Computed values

MACE-MPA-0+D3(BJ) (machine-learned potential) gives ZrSe2I2 [C2/m] a volume of 31.2 A^3/atom. SCAN0 predicts that NaInSe2 [#122] has a calculated minimum direct energy gap of 3.240 eV. r2SCAN meta-GGA gives Ir6ZnGa5 [#71] a DOS at EF of 0.15 per eV per atom. HSE06 hybrid DFT gives Sr2CoCmO6 [#2] a calculated Eg of 1.22 eV. HSE06 hybrid DFT predicts that GaScInN3 [#44] has an E_form of -0.60 eV per atom. r2SCAN+rVV10 shifted to the HSE06 gap gives Na6SbP [P-6m2] a refractive index at 589 nm (E ⊥ c) of 3.12 and an index of refraction along c at a wavelength of 589 nm of 3.29. MS1 gives CdCuSi2P4 [#82] a calculated Eg of 0.00 eV. SevenNet-0+D3(BJ) (machine-learned potential) gives SeO2 [P42/mbc] a lowest Γ-point phonon frequency excluding acoustic modes (imaginary reported as negative) of -36.93 cm-1. r2SCAN meta-GGA predicts that CaAu2 [P6/mmm] has an unscreened intraband plasma energy of 5.96 eV, a lowest principal unscreened plasma frequency of 4.82 eV, a lowest-energy plasmon of 8.30 eV, a quasi-static Q_LSPR (−ε1/ε2) at 633 nm of 0.63 and a percentage of solar radiation absorbed by an opaque slab of 39 %. r2SCAN meta-GGA gives Sc5Si2Te2 [#64] a plasma frequency ωp of 1.96 eV, an RMS Fermi velocity of 2.31 ×10⁵ m/s, a product of electrical resistivity ρ and carrier mean free path λ of 31.8 ×10⁻¹⁶ Ω m², a minimum plasma frequency of 1.69 eV, a Drude plasma energy (maximum over directions) of 2.17 eV and a resistivity–mean free path product along the best axis of 27.0 ×10⁻¹⁶ Ω m². In the lab, Ag2Te (P21/c) shows a formation enthalpy of -0.129 eV per atom. r2SCAN+rVV10 predicts that Ag2Te [#129] (spin-restricted) has an E_form of -0.07 eV per atom. HSE06 hybrid DFT gives Na2Cu5Si4O14 [#2] a magnitude of the largest Cu magnetic moment within atomic spheres of 0.76 μ_B. r2SCAN+rVV10 predicts that KScTeSe [#160] (600 K) has a cubic anharmonic force as a percentage of the harmonic force at classical thermal displacements of 29, a four-phonon percentage of the total scattering rate of heat-carrying phonons of 14 and a percentage contribution of tunneling to thermal conductivity of 9. r2SCAN meta-GGA gives LiZrSe2 [P-3m1] a plasma frequency ωp of 4.02 eV, an RMS Fermi velocity of 5.62 ×10⁵ m/s, a product of electrical resistivity ρ and carrier mean free path λ of 17.7 ×10⁻¹⁶ Ω m², a minimum plasma frequency of 1.70 eV, a Drude plasma energy (maximum over directions) of 4.78 eV and a resistivity–mean free path product along the best axis of 12.6 ×10⁻¹⁶ Ω m². r2SCAN with HSE06's shift predicts that melt-quenched amorphous indium-germanium-selenium (18 at.% In, 28 at.% Ge and 54 at.% Se) (remark: a learned potential made the glass; this method failed a lab check: Tauc gap, between like materials) has a calculated Tauc gap energy ET of 0.750 eV. r2SCAN with spin–orbit coupling gives PdV4Se8 [#216] a palladium orbital moment m_orb for S ∥ a of 0.026 μ_B and a vanadium orbital moment m_orb for S ∥ a of -0.017 μ_B.